Within r2SCAN+rVV10, YCo5(0001) on a hexagonal CdS(0001)A substrate is found to have a shortest interatomic distance across the interface of 2.42 Å and an interfacial dipole of -0.54 eV. Within DFT (r2SCAN), Sc4GaBiO (Cmcm) is found to have an electric field gradient Vzz at Ga of -2.75 ×10²¹ V/m², an EFG asymmetry parameter η at the Ga site of 0.25, a Ga quadrupolar coupling constant CQ (absolute value) of 11.4 MHz, a max. NQR freq. (Ga) of 5.74 MHz, an electric field gradient Vzz at Bi of 3.82 ×10²¹ V/m² and an EFG asymmetry parameter η at the Bi site of 0.27. Within PBEsol+DMFT, MgRh4CoGa2 (P4/mmm) (+2.4% shear strain between [001] and [110]) is found to have a max. long-lived d moment (PM state) of 1.962 μB and a max. d-shell μ_inst of 2.083 μB. Within r2SCAN+U, BaMnCrO6 (P1) is found to have a mean atomic volume of 14.3 Å^3/atom. Within DFT (r2SCAN), distrontium iridium tetroxide (P2/m) is found to have a density ρ of 6.085 g cm⁻³, an avg. NN distance rNN of 2.149 Å, a unit-cell edge length a of 5.906 Å, a b lattice parameter of 3.336 Å, a length of lattice vector c of 5.976 Å and a ∠(a, c) of the conventional cell of 90.30 degrees. Within DFT (r2SCAN), Gd3AlO (P4/mbm) is found to have a net magnetization of 4.54 μB per atom. antiperovskite La3InN (Pm-3m) was studied in r2SCAN+rVV10, where its mean atomic volume equals 26.8 Å^3/atom. Experiment gives it a volume of 26.96 Å³/atom (diffraction). Within DFT (r2SCAN), FeSi2 (Cmce) (at 300 K) is found to have a cubic anharmonic force as a percentage of the harmonic force at classical thermal displacements of 12, a % of heat-carrying phonon scattering from 4ph processes of 3 and a coherence contribution to lattice thermal conductivity in percent of 3. Within r2SCAN+rVV10, C4H14Br4N2Pb (P-1) is found to have an electron effective mass m* of 0.51 m_0. Fe3(PO4)(OH)6·3H2O (C2) was studied in r2SCAN+U+rVV10, where its density ρ equals 2.71 g cm⁻³ and its signed distance to the hull of all other phases (positive above) equals 33 meV/atom. Within WC, LaScNi2Al2 (P-3m1) is found to have a mean atomic volume of 18.3 Å^3/atom. Within r2SCAN+U, Na2LiCeCl6 (P21/c) is found to have a formation energy from the elements of -2.29 eV atom⁻¹. Within vdW-DF-cx, chromium aluminum carbide MAX phase is found to have a local spin moment on Cr of 0.39 μB and a local spin moment on C of 0.01 μB. Hf2ZrSe6 (C2/m) was studied in HSE06 with spin–orbit coupling, where its S (undoped, highest-σ direction, 600 K) equals 24 uV/K, its S (undoped, highest-σ direction, 900 K) equals -35 uV/K, its Seebeck coefficient α without doping (second most conductive axis, T = 600 K) equals 90 uV/K, its Seebeck coefficient α without doping (second most conductive axis, T = 900 K) equals 17 uV/K, its zero-doping Seebeck coefficient at 600 K in the third most conductive principal direction equals -364 uV/K and its zero-doping Seebeck coefficient at 900 K in the third most conductive principal direction equals -146 uV/K. The Ba 3d core level of barium disilicate (Pnma) (reference: barium, in space group 229) was studied in DFT (r2SCAN), where its EB referred to the valence-band maximum (VBM) equals 778.08 eV, its core-level shift equals -2.42 eV, its core-level shift in the initial-state approximation equals -4.94 eV and its relaxation contribution to the binding energy shift equals 2.52 eV. N on Te's site next to a vacancy of Te in ZnTe (F-43m) was studied in hybrid DFT (HSE06) (remark: N_Te–v_Te can rearrange into a lower defect; shallow levels aren't counted), where its most positive stable charge state equals 1 e. Co5Al4Ge (P4/mmm) was studied in MACE-MPA-0 (machine-learned potential), where its G_VRH equals 101.1 GPa, its Young's modulus E in the Hill approximation equals 258.1 GPa, its stiffness matrix element C11 equals 289.4 GPa, its stiffness matrix element C12 equals 147.6 GPa, its stiffness matrix element C13 equals 140.1 GPa and its stiffness matrix element C33 equals 295.9 GPa. Within MS-B86bl, YSc3Pd4 (P4/mmm) is found to have an electronic DOS in a window of about ±0.2 eV centered on the Fermi energy of 0.604 states/eV per atom. Within r2SCAN+rVV10 with HSE06 band edges, O on Se's site in TeSe5 (C2) (site 4c at 0.11 0.62 0.82) is found to have an emission linewidth at 300 K for electron capture by the -1 charge state of 0.26 eV. orthorhombic yttrium orthoferrite was studied in hybrid DFT (HSE06), where its calculated lowest direct bandgap equals 3.65 eV. Measurements on YFeO3 (Pnma) find a band gap of 2.6 eV (n-type electrode). Within DFT (r2SCAN), VRu2Pt (P4/mmm) is found to have a B0 of 300 GPa. Within DFT (r2SCAN), Rb3AcSb2O6 (P-3m1) is found to have a calculated minimum vertical band gap in the presence of SOC of 3.64 eV. Within DFT-PBEsol, ZrNiSi4 (R-3m) (remark: without LO-TO splitting) is found to have a highest Γ-point phonon frequency of 417 cm⁻¹. PdAuSn8 (P2/c) was studied in DFT (r2SCAN), where its mean atomic volume equals 24.8 Å^3/atom. HgZn2S2Se (P3m1) was studied in hybrid DFT (HSE06), where its calculated width of the largest electronic gap close to EF equals 1.626 eV and its calculated highest occupied to lowest unoccupied eigenvalue gap equals 1.626 eV. An In_Ta center in B-tantala was studied in hybrid DFT (HSE06) (remark: further charges may be stable), where its emission linewidth at 300 K for electron capture by the -1 charge state equals 0.78 eV. Within DFT (r2SCAN), Ni21Zn2B20 (I4/mmm) is found to have an electric field gradient Vzz at Zn of -1.28 ×10²¹ V/m², an EFG asymmetry parameter η at the Zn site of 0.00, a Zn quadrupolar coupling constant CQ (absolute value) of 3.78 MHz and a max. NQR freq. (Zn) of 1.13 MHz. La2OSeF2 (R-3m) was studied in evGW@r2SCAN, where its calculated Eg (direct) equals 6.440 eV. hafnia (Pbcn) was studied in DFT (r2SCAN) (remark: without LO-TO splitting), where its highest Γ-point phonon frequency equals 787 cm⁻¹. Measurements on HfO2 (P21/c) find a highest zone-centre phonon of 773 cm⁻¹ (Raman scattering). LaRhSi3 (I4mm) was studied in DFT (r2SCAN), where its energy of the highest-frequency phonon mode equals 49 meV. Within r2SCAN+U, CaFe3Si4O12 (C2) is found to have an energy offset ΔE to the next same-spin valence band of 0.36 eV. Zr3RhAu2Zn3 (P-62m) was studied in DFT (r2SCAN), where its R(450 nm) equals 51 %, its R(550 nm) equals 54 %, its R(633 nm) equals 51 % and its R(650 nm) equals 50 %.